Calculated properties

HLE16 run on CsSbF6 (space group Fm-3m) finished: theoretical smallest direct gap = 5.938 eV
PBEsol run on hexagonal TiNi3Ge2 (space group P63/mmc), -0.8% uniaxial strain parallel to [0001] finished: density of states within about 0.4 eV of the Fermi level = 0.698 states/eV per atom, energy relative to the unstrained cell = 0.614 meV/atom, uniaxial stress, positive in tension = -1.824 GPa
r²SCAN run on tetragonal BaIr2In2 (space group I4/mmm) finished: nearest neighbours (Ir–Ir) = 2.45 Å, nearest neighbours (Ir–In) = 2.78 Å, nearest neighbours (Ba–Ir) = 3.47 Å
r2SCAN+rVV10 run on monoclinic ZnMnGa4Se8 (space group C2) finished: mean on site force constant (Zn) = 95 N/m, mean on site force constant (Mn) = 110 N/m, mean on site force constant (Ga) = 158 N/m, mean on site force constant (Se) = 134 N/m
r²SCAN run on orthorhombic NbWIrCu (space group Pmm2) finished: volume = 15 Å³/atom
r²SCAN run on τ-MnAl (space group P4/mmm), at 300 K (remark: metallic, and in good metals electrons carry most of the heat; the lattice part leaves out scattering by electrons, so may be too high) finished: electronic thermal conductivity by Wiedemann Franz at 300 K (PBEsol) = 52 W/(m K), lattice thermal conductivity within one 100 nm grain (a) = 21 W/(m K), lattice thermal conductivity within one 100 nm grain (b) = 21 W/(m K), lattice thermal conductivity within one 100 nm grain (c) = 19 W/(m K)
PBEsol run on wolframite-type magnesium tungsten oxide (space group P2/c), -0.5% uniaxial strain parallel to [010] finished: theoretical smallest direct gap = 3.455 eV; vs experiment: unstrained MgWO4 (P2/c): band gap 4.95 eV (77 K, excitation threshold of thermally stimulated luminescence)
r²SCAN run on Mn3Co4Ga (space group I4/mmm) finished: permittivity at 633 nm (ε1) = 18
r²SCAN run on hexagonal ThPtGa (space group P-62m), dilute Au impurity (remark: it replaces Ga; with a chemical potential of -0.79 eV for the replaced atom) finished: heat of solution from its element = -0.65 eV
r²SCAN run on rhombohedral Sc2Zn16Ge (space group R3m) finished: bulk modulus = 95 GPa
TM run on Hf5ZrC4N2 (space group P3m1), Cl substituting for C (site 1 of 4), 1 in 16 finished: density of states within about 0.4 eV of the Fermi level = 0.197 states/eV per atom
PBEsol run on orthorhombic Ti2AgAl3 (space group Cmmm), +1.5% biaxial strain parallel to (010), zero out-of-plane strain finished: density of states within about 0.2 eV of the Fermi level = 0.513 states/eV per atom, energy relative to the unstrained cell = 5.877 meV/atom, mean in-plane stress, positive in tension = 3.806 GPa
r²SCAN run on monoclinic Cr2TiTe2Se2 (space group Cm) finished: net magnetic moment = 1.1 μB/atom
HSE06 run on (10-11) rhombohedral Ti2Au2C surface (space group R-3m), 5.2 Å thin film finished: work function = 3.8 eV
r²SCAN run on cubic dizinc titanate (space group Fd-3m), absolute temperature 300 K finished: lattice thermal conductivity = 9.4 W/(m K), isotopically pure lattice thermal conductivity = 9.5 W/(m K), lattice thermal conductivity in 100 nm grains = 5.3 W/(m K), lattice thermal diffusivity = 3.1 mm²/s, isochoric heat capacity = 3.04 MJ/(m³ K), heat capacity weighted anharmonic linewidth percent of frequency = 3.3
r2SCAN with HSE06 band edges run on CaZnOS (space group P63mc), O vacancy (remark: further charges may be stable) finished: transition level above valence band (+2/+1) = 1.40 eV, transition level below conduction band (+2/+1) = 2.64 eV, transition level above valence band (+1/0) = 1.78 eV, transition level below conduction band (+1/0) = 2.26 eV
r²SCAN run on tetragonal YPt7Ge2 (space group I4/mmm) finished: mean interband ε2 from 800 to 2500 nm = 31
r2SCAN+rVV10 with HSE06 band edges run on monoclinic Ca5MgTe6 (space group C2/m), point defect Ca_Mg, in the growth limit that most favours this defect (remark: Its formation energy is below zero at every Fermi level, so either the crystal takes up this defect in bulk, or a competing phase that would limit it isn't listed) finished: formation energy with Fermi level at valence band top (charge 0) = -0.20 eV
r2SCAN+rVV10 run on Al-Si-Y-O glass (cation ratio Al:Si:Y = 53:34:13) (remark: a learned potential made the glass; this method failed its lab check; its conductivities tend to be low) finished: Allen-Feldman thermal conductivity (600 K) = 1.23 W/(m K)
r2SCAN+rVV10 run on rhombohedral scandium sesquitelluride (space group R-3c) finished: energy above hull = 37 meV/atom, cohesive energy = 4.59 eV/atom, density = 5.22 g/cm³, formation energy with spin-orbit coupling = -1.396 eV/atom; vs experiment: Sc2Te3 (phase not stated): cohesive energy 4.38 eV per atom (heats of formation), density 5.29 g/cm³
r²SCAN run on tetragonal CaYMg2 (space group P4/mmm) finished: log moment slope with log volume = 0.12, hydrostatic bulk modulus = 34.1 GPa
r2SCAN+rVV10 run on monoclinic HfGeSe6 (space group C2/m) finished: distance to the next valence band = 0.31 eV
r2SCAN+U+rVV10 run on orthorhombic C4H6MnO6 (space group P212121) finished: Neel temperature = 3.5 K, mean field temperature = 5.9 K, Curie Weiss temperature = -7.1 K, magnon bandwidth = 0.67 meV, fastest magnon speed = 0.32 km/s, slowest magnon speed = 0.17 km/s
r2SCAN+U+rVV10 run on BaCoBr4 (space group I41/amd) finished: mean Bader basin volume (Ba) = 27.1 Å³, mean Bader basin volume (Co) = 14.1 Å³, mean Bader basin volume (Br) = 41.6 Å³
BLYP run on rhombohedral SrPtF (space group R-3m) (remark: doubtful: it includes the strain energy of another functional's geometry) finished: formation energy = -2.5 eV/atom
r²SCAN run on La2IrZn2 (space group C2/m) finished: electrons per atom (filled shells, La 5d) = 2.4, band centre from the Fermi level (filled shells, La 5d) = -2.14 eV, electrons per atom (filled shells, La 4f) = 0.2, band centre from the Fermi level (filled shells, La 4f) = -1.83 eV, electrons per atom (filled shells, Ir 5d) = 8.2, band centre from the Fermi level (filled shells, Ir 5d) = -2.59 eV
OFR2 run on orthorhombic Zr2Ti2CN (space group Cmmm) finished: density of states within about 0.4 eV of the Fermi level = 0.569 states/eV per atom, energy of mixing from Zr4CN and Ti4CN in the Cmmm structure = 5.549 meV/atom
r²SCAN run on YAgGa2Al (space group I-4m2) finished: plasma frequency = 4.27 eV, rms Fermi velocity = 8.32 ×10⁵ m/s, resistivity times mean free path = 23.5 ×10⁻¹⁶ Ω m², lowest plasma frequency = 3.31 eV, highest plasma frequency = 4.68 eV, resistivity times mean free path along best axis = 20.8 ×10⁻¹⁶ Ω m²
r²SCAN run on Ir2AuBe3 (space group P4/mmm) finished: spin polarisation of the current, negative for the minority spin = 0.00 %, lowest plasma frequency of any direction = 5.39 eV, highest plasma frequency of any direction = 7.24 eV, resistivity times mean free path = 12.2 10⁻¹⁶ Ω m², resistivity times mean free path, along the best axis = 10.1 10⁻¹⁶ Ω m², resistivity times mean free path, along the worst axis = 20.6 10⁻¹⁶ Ω m²
r²SCAN run on V3AsSe3 (space group P63/m) finished: formation energy = -0.9 eV/atom
r2SCAN+rVV10 run on rhombohedral Rb3SbO3Se (space group R3c) finished: formation energy = -1.5 eV/atom
SOGGA run on (11-20) rhombohedral K3LaBr6 surface (space group R-3), 8.2 Å thin film (remark: doubtful: it includes the strain energy of another functional's geometry) finished: surface energy = 0.1 J/m2